DFT results

boron monoselenide (BSe) (R3̄m, no. 166) ((0001) in-plane biaxial strain of +1.6%) was studied in r²SCAN+D3(BJ) (remark: doubtful: two programs disagree under rev-vdW-DF2), where its unit cell dimension c equals 21.08 Å and its strain perpendicular to the (0001) plane equals -0.049 %. CdHg3Te4 (I-42m) (+2% biaxial strain in the (100) plane) was studied in r2SCAN, where its unit cell dimension c equals 13.41 Å, its theoretical density equals 7.093 g cm⁻³, its average distance from each atom to its closest neighbor equals 2.854 Å, its distance from mercury to the closest atom in its first coordination shell equals 2.857 Å, its longest Hg–neighbour distance in the first coordination sphere equals 2.859 Å and its strain perpendicular to the (100) plane equals -2.824 %. Within r2SCAN, SnV₂ (I4/mmm, no. 139) ((100) in-plane biaxial strain of +1%) is found to have a unit cell dimension c of 8.967 Å, a theoretical density of 7.715 g cm⁻³, an average distance from each atom to its closest neighbor of 2.645 Å, a distance from tin to the closest atom in its first coordination shell of 2.807 Å, a longest Sn–neighbour distance in the first coordination sphere of 2.847 Å and a strain perpendicular to the (100) plane of -0.962 %. When unstrained ZnO (wurtzite, P63mc) is measured, a = 3.25, c = 5.21 Å (300 K). When unstrained ZnO (zincite, P63mc) is measured, the density is 5.6 g/cm³. zinc oxide (ZnO) ((101̄0) in-plane biaxial strain of -1.5%) was studied in r2SCAN, where its unit cell dimension c equals 5.133 Å, its theoretical density equals 5.796 g cm⁻³, its average distance from each atom to its closest neighbor equals 1.962 Å, its distance from zinc to the closest atom in its first coordination shell equals 1.962 Å, its longest Zn–neighbour distance in the first coordination sphere equals 1.972 Å and its strain perpendicular to the (101̄0) plane equals 1.746 %. Experimentally, WSi2 (I4/mmm) has a = 3.212, c = 7.88 Å (tetragonal). tetragonal tungsten disilicide (I4/mmm, no. 139) was studied in PBEsol, where its unit cell dimension c equals 7.816 Å. Experimentally, CuC2N3 (Cmcm) has a = 3.563, b = 6.111, c = 15.259 Å (293 K, powder X-ray diffraction, on the paper's own axes). Within HSE06+D3, copper(I) dicyanamide (CuC₂N₃) (Cmcm, no. 63) ((001) in-plane biaxial strain of -2%) (remark: doubtful: two programs disagree under rVV10) is found to have a unit cell dimension c of 15.71 Å. Within PBEsol, ordered Cd₀.₂₅Zn₀.₇₅Te (R3m, no. 160) (+3% [112̄0] uniaxial strain) is found to have a unit cell dimension c of 42.67 Å, a theoretical density of 5.716 g cm⁻³, an average distance from each atom to its closest neighbor of 2.648 Å, a distance from zinc to the closest atom in its first coordination shell of 2.623 Å, a longest Zn–neighbour distance in the first coordination sphere of 2.676 Å and a mean strain normal to the load axis of -0.894 %. ordered Rb₀.₅Li₀.₅GaS₂ (I4̄, no. 82) ((100) in-plane biaxial strain of +1%) was studied in HSE06, where its unit cell dimension c equals 9.217 Å, its theoretical density equals 3.073 g cm⁻³, its average distance from each atom to its closest neighbor equals 2.442 Å, its distance from gallium to the closest atom in its first coordination shell equals 2.281 Å, its longest Ga–neighbour distance in the first coordination sphere equals 2.329 Å and its strain perpendicular to the (100) plane equals -0.783 %. Cu₃MoTi₄ (P4/mmm, no. 123) was studied in PBEsol (remark: doubtful), where its unit cell dimension c equals 11.88 Å. ordered Si₀.₅Sn₀.₅ (P3m1, no. 156) ((101̄0) in-plane biaxial strain of -1.2%) was studied in PBEsol, where its unit cell dimension c equals 10.41 Å, its theoretical density equals 4.608 g cm⁻³, its average distance from each atom to its closest neighbor equals 2.539 Å, its distance from silicon to the closest atom in its first coordination shell equals 2.491 Å, its longest Si–neighbour distance in the first coordination sphere equals 2.591 Å and its strain perpendicular to the (101̄0) plane equals 1.101 %. ReMoS₂Te₂ (P6̄m2, no. 187) was studied in rev-vdW-DF2 (remark: doubtful), where its unit cell dimension c equals 12.95 Å. Within r2SCAN, Ti₈SiC₃ (R3̄m, no. 166) ((101̄0) in-plane biaxial strain of -1.2%) is found to have a unit cell dimension c of 15.94 Å, a theoretical density of 4.236 g cm⁻³, an average distance from each atom to its closest neighbor of 2.129 Å, a distance from carbon to the closest atom in its first coordination shell of 2.097 Å, a longest C–neighbour distance in the first coordination sphere of 2.165 Å and a strain perpendicular to the (101̄0) plane of 0.773 %. In experiments on unstrained MgSe (hexagonal, P63mc), a = 4.145, c = 6.723 Å. In experiments on unstrained MgSe (phase not stated), the density is 4.21 g/cm³. Within HSE06, wurtzite magnesium selenide (P6₃mc, no. 186) ((101̄0) in-plane biaxial strain of -3%) is found to have a unit cell dimension c of 6.609 Å, a theoretical density of 3.350 g cm⁻³, an average distance from each atom to its closest neighbor of 2.552 Å, a distance from magnesium to the closest atom in its first coordination shell of 2.552 Å, a longest Mg–neighbour distance in the first coordination sphere of 2.568 Å and a strain perpendicular to the (101̄0) plane of 3.130 %. Within r2SCAN, ZrSiC₂ (P6₃mc, no. 186) (remark: doubtful: two programs disagree under PBEsol) is found to have a unit cell dimension c of 10.86 Å.